compound & space group & case & theory & remark & result & expt. \\
\hline
CuS$_2$O$_7$ & P$\bar{1}$ & at 3 GPa & HSE & - & net spin moment 0.10 μ_B/atom & - \\
half-Heusler MgCuSn & - & - & GGA-PBEsol & - & D(E) averaged from about 0.4 eV below to about 0.4 eV above E$_F$ 0.355 states/eV per atom & - \\
Cs$_2$LiPuI$_6$ & C2/m & - & r²SCAN+rVV10 & - & phonon cutoff frequency 284 1/cm; frequency of the highest longitudinal optical (LO) mode at the Γ point 284 1/cm; phonon band centre 75 1/cm; Θ$_D$ from the first moment of the phonon DOS 144 K; largest phonon band gap 58 1/cm; zero-point energy (ZPE) 14.0 meV/atom & - \\
RbNa2ScBr6 & R3 & - & r²SCAN+rVV10 & - & atomic volume 31.5 A^3/atom & - \\
Y$_2$Si$_3$Ge$_3$ & C2/m & 2 + 2 superlattice & HSE & - & calculated E$_g$ 0.00 eV & - \\
1T-SnSe2 & P-3m1 & at 300 K & r²SCAN+rVV10 & - & phonon thermal conductivity along the a axis 9.7 W m-1 K-1; κ$_{lat}$ (b axis) 9.7 W m-1 K-1; κ$_{ph}$ ∥ c 1.5 W m-1 K-1 & thermal conductivity 6.9 W/(m K) (single crystal, in the basal plane, 300 K, laser flash), thermal conductivity 0.9 W/(m K) (single crystal, along c, 300 K, laser flash) \\
Ga$_2$AlPAs$_2$ & Imm2 & -3% biaxial strain in the (010) plane, other dimensions held & GGA-PBEsol & doubtful & ε$_s$ 12.7 & - \\
Pd$_4$Ag$_3$Au$_2$ & C2/m & - & r²SCAN & - & atomic volume 16.2 A^3/atom & - \\